## Cs2SnGeBr6 (R3m)
HSE results
calculated minimum direct energy gap: 1.04 eV
experimental value: Cs2SnGeBr6 (alloy, Pm-3m): band gap 1.9 eV (diffuse reflectance)

## Zn$_2$Au$_2$Th (I4/mmm, tetragonal)
GGA-PBE results
total magnetic moment per atom: 0.00 μB per atom

## MgRbAs (P4/nmm, tetragonal)
r2SCAN+rVV10 results
total magnetic moment per atom: 0.00 μB per atom

## Cd(OH)$_2$·H$_2$O (P2$_1$/m, monoclinic)
r2SCAN+rVV10 results
total magnetic moment per atom: 0.00 μB per atom

## NiLuGeSi$_2$ (Cmmm, orthorhombic)
r2SCAN, from the Fermi surface results
average plasma frequency ω$_p$: 4.34 eV

## CsRbP2S6 (Imm2)
HSE results
total magnetic moment per atom: 0.00 μB per atom

## Mn3B10 (C2/m)
r²SCAN results
heat of formation: -0.23 eV per atom

## In$_7$Nb$_2$C (R$\bar{3}$m, rhombohedral)
r2SCAN, for the best-conducting or the mean polarisation results
lowest plasmon energy for the electric field along the most conductive direction or averaged over directions: 12.98 eV

## RuOs2Ir (P-6m2)
r²SCAN results
cell volume per atom: 13.9 A^3/atom

## α-GeTe, ε$_{biax}$ = +3% in the (11$\bar{2}$0) plane
DFT-LDA results
lowest q = 0 optical phonon frequency ν$_{opt}$ (minus sign if imaginary): 74.16 cm⁻¹

## SnZr$_2$B$_2$ (P$\bar{6}$m2, hexagonal)
PBEsol, harmonic results
lowest Γ-point optical phonon frequency (PBEsol, negative if imaginary): 87 cm⁻¹
ω$_{max}$(Γ) (PBEsol, no NAC): 717 cm⁻¹
PBEsol-calculated frequency of the lowest-lying cell-doubling phonon (negative for an unstable mode): 66 cm⁻¹
PBEsol minimum phonon frequency ω$_{min}$ (negative if imaginary, otherwise set to 0): 0 cm⁻¹
highest phonon frequency calculated with PBEsol: 719 cm⁻¹
average phonon frequency (PBEsol): 339 cm⁻¹

## ordered In$_{0.5}$Ga$_{0.5}$N (Pmc2$_1$, orthorhombic), (010)-oriented surface, film thickness 5.8 Å
GGA-PBEsol results
VBM depth below vacuum: 5.27 eV

## cubic ReO$_3$, ε$_{biax}$ = +1.2% in the (001) plane
GGA-PBE results
average Fermi velocity: 8.541 10⁵ m/s
strain energy per atom: 8.044 meV per atom
half-trace of the in-plane stress tensor (compression negative): 7.603 GPa

## CuZrGe (Pnma, orthorhombic)
GGA-PBE results
bulk elastic modulus: 135 GPa

## PrP$_3$O$_9$ (C222$_1$, orthorhombic)
r2SCAN0 results
remark: 4f levels left out
calculated energy gap: 8.68 eV

## NbCO$_4$ (Cmmm, orthorhombic)
r2SCAN+D4 results
cell volume per atom: 15.2 A^3/atom

## GaBaGeH (P3m1, trigonal)
HSE results
heat of formation: -0.57 eV per atom

## RuYB$_2$ (Pnma, orthorhombic)
r2SCAN+rVV10, from the Fermi surface results
average plasma frequency ω$_p$: 2.15 eV

## MnCsO$_4$ (R3m, rhombohedral), spin-unpolarized
r²SCAN results
theoretical density: 3.26 g/cm^3
E$_{coh}$: 4.12 eV per atom
experimental value: MnCsO4 (orthorhombic, Pnma): density 3.597 g/cm³

## Zr2AgH2 (I4/mmm)
r2SCAN+D3 results
theoretical density: 7.27 g/cm^3
energy relative to the most stable decomposition products: 93 meV per atom
density of states at the Fermi level: 0.70 per eV per atom

## F–Si(NH)–O–Si(O)–OCH3 dimers
GGA-PBE results
strain plus steric repulsion energy: 1.20 eV per dimer
E$_{ion}$: 4.61 eV

## WSe$_2$ with 10^19 niobium dopant atoms per cubic centimetre, synthesized at 1100 °C with the anion share set to 0.55
HSE06 defect energies in mass action results
log10 hole carrier concentration (cm-3): 18.17
base-10 logarithm of the equilibrium solubility in cm⁻³: 21.03
thermodynamic supersaturation: -1.20 eV

## BC (P6$_3$mc, hexagonal)
GGA-PBE results
theoretical density: 2.80 g/cm^3
energy relative to the most stable decomposition products: 563 meV per atom
E$_{coh}$: 6.56 eV per atom
density of states at the Fermi level: 0.28 per eV per atom

## double perovskite TiZnNd$_2$O$_6$
r²SCAN results
cell volume per atom: 12.1 A^3/atom

## marcasite-type RuAs$_2$ (Pnnm, orthorhombic)
GGA-PBEsol results
length of lattice vector a: 5.431 angstrom
b-axis lattice constant: 6.171 angstrom
unit cell dimension c: 2.967 angstrom
theoretical density: 8.381 g/cm^3
average nearest-neighbor distance: 2.434 angstrom
d$_{min}$(Ru–first shell): 2.434 angstrom
experimental value: a = 5.428, b = 6.183, c = 2.969 Å (diffraction, on the paper's own axes), density 8.25 g/cm³ (marcasite, from X-ray cell)

## WC-type NbN (P$\bar{6}$m2, hexagonal)
DFT-LDA results
remark: doubtful
Drude plasma energy ħω_p along the c axis: 1.597 eV
experimental value: NbN (Fm-3m): plasma energy 9.15 eV (film, Drude-Lorentz fit to a published dielectric function)

## KLiTe (P4/nmm), at 2 GPa
GGA-PBEsol results
cell volume per atom: 26.7 A^3/atom
experimental value: KLiTe (P4/nmm) at ambient pressure: volume 30.12 Å³/atom (diffraction)

## TaTiN (P3m1, trigonal), constrained to the TiWN lattice
DFT-LDA results
calculated energy gap: 0.00 eV

## rock-salt HfN (Fm-3m)
PBEsol+SOC results
density of states N(E) averaged over approximately E$_F$ ± 0.4 eV: 0.291 states/eV per atom

## MnI2 (Pnnm)
r2SCAN+U+rVV10 results
theoretical density: 5.10 g/cm^3
energy relative to the most stable decomposition products: 57 meV per atom
experimental value: MnI2 (P-3m1): density 5.01 g/cm³

## BiCdNa$_2$ (Fm$\bar{3}$m, cubic)
r²SCAN results
heat of formation: -0.26 eV per atom

## PdBe$_3$S$_4$ (P4$_2$/mmc, tetragonal), temperature: 300, bands: hse06, carriers: holes, doping: 19
phonons at Γ and the response to a field (r2SCAN) results
static dielectric constant ε$_s$ (AMSET input): 8.4
effective polar optical phonon energy: 58 meV